Computed values

Crystal & Space group & Method & Result & measured \\
\hline
chalcopyrite ZnSiAs$_2$ & I$\bar{4}$2d & r2SCAN+D4, averaged at 300 K & average effective mass of holes 0.35 mₑ & - \\
chalcopyrite MgSiN$_2$ & I$\bar{4}$2d & r2SCAN, averaged at 300 K & average effective mass of holes 1.78 mₑ & - \\
MgMnI6 & R3 & r2SCAN+rVV10, averaged at 300 K & average effective mass of holes 1.18 mₑ & - \\
sodium lead oxide Na$_2$Pb$_2$O$_3$ & C2/m & r2SCAN, averaged at 300 K & average effective mass of holes 3.04 mₑ & - \\
zinc hafnium sulfide ZnHfS$_3$ & Cmc2$_1$ & r2SCAN+rVV10, averaged at 300 K & average effective mass of holes 1.20 mₑ & - \\
2H-WSe$_2$ & P6$_3$/mmc & r2SCAN+D4, averaged at 300 K & average effective mass of holes 0.84 mₑ & WSe2 (single layer, P63/mmc): hole mass 0.54 m_e (monolayer, film, ARPES) \\
silver iodide AgI & Cmcm & r2SCAN, averaged at 300 K & average effective mass of holes 0.50 mₑ & - \\
ε-GaSe & - & r2SCAN+rVV10, averaged at 300 K & average effective mass of holes 0.38 mₑ & hole mass 1.1 m_e (epsilon (AB stacking), in the basal plane, 85 K, ARPES) \\
Cs2AgPbCl5 & Ima2 & r2SCAN, averaged at 300 K & average effective mass of holes 3.25 mₑ & - \\
Mg$_2$ZnPN & P4/mmm & a calculation of effective masses (r2SCAN on HSE06's structure, without spin-orbit coupling) & average effective mass of holes 0.37 mₑ; conduction-band density of states effective mass 0.18 mₑ; electron effective mass in the lightest direction 0.18 mₑ; m*$_e$ along the heaviest axis 0.19 mₑ; vertical energy gap from the conduction band edge to the next band up 3.27 eV; density of states effective mass of holes m$_{dh}$ 1.62 mₑ & - \\
lead bromide PbBr$_2$ & R$\bar{3}$m & r2SCAN+rVV10, averaged at 300 K & average effective mass of holes 1.369 mₑ & - \\
sodium tantalum oxide NaTaO$_3$ & R$\bar{3}$c & r2SCAN+rVV10, averaged at 300 K & average effective mass of holes 3.839 mₑ & - \\